{"formula": "GaPO4 (low-quartz, P3121, Z = 3)", "source": "measured", "cell volume [Å³]": 229.3}
{"formula": "Pu (ε, bcc, Im-3m, 2 atoms per cell, phase stable above 483 C)", "source": "measured", "cell volume [Å³]": 48}
{"formula": "CsCl (CsCl type, Pm-3m, 2 atoms per cell, derived from density)", "source": "measured", "cell volume [Å³]": 70.39}
{"formula": "Mn2SnS4 (Cmmm, 14 atoms per cell, single crystal, single-crystal and powder X-ray diffraction)", "source": "measured", "cell volume [Å³]": 284.5}
{"formula": "Ta3Si (PTi3 type, P42/n, 32 atoms per cell)", "source": "measured", "cell volume [Å³]": 537.7}
{"formula": "ZnS (wurtzite, P63mc, 4 atoms per cell, from (10-10) surface unit mesh, LEED intensity analysis)", "source": "measured", "cell volume [Å³]": 78.41}
{"formula": "N2H8CuC4O4 (P21/c, Z = 4, 298 K, diffraction)", "source": "measured", "cell volume [Å³]": 640.3}
{"formula": "MnSbRh (F-43m, Z = 4, diffraction)", "source": "measured", "cell volume [Å³]": 232}
{"formula": "KMnF3 (Pm-3m, 5 atoms per cell)", "source": "measured", "cell volume [Å³]": 73.35}
{"formula": "C5H7 (Fdd2, Z = 16, 120 K, diffraction)", "source": "measured", "cell volume [Å³]": 1675}
{"formula": "Cu3AsS4 (Pmn21, Z = 2, diffraction)", "source": "measured", "cell volume [Å³]": 294}
{"formula": "Au (fcc, Fm-3m, 4 atoms per cell, 298 K)", "source": "measured", "cell volume [Å³]": 68.92}
{"formula": "GaAgP2Se6 (P-31c, Z = 2, diffraction)", "source": "measured", "cell volume [Å³]": 468.8}
{"formula": "ZnPt3 (Pm-3m, 4 atoms per cell, diffraction)", "source": "measured", "cell volume [Å³]": 59}
{"formula": "NaO (P-62m, 12 atoms per cell, diffraction)", "source": "measured", "cell volume [Å³]": 149.8}
{"formula": "Eu2O2S (La2O3 type, P-3m1, 5 atoms per cell)", "source": "measured", "cell volume [Å³]": 86.81}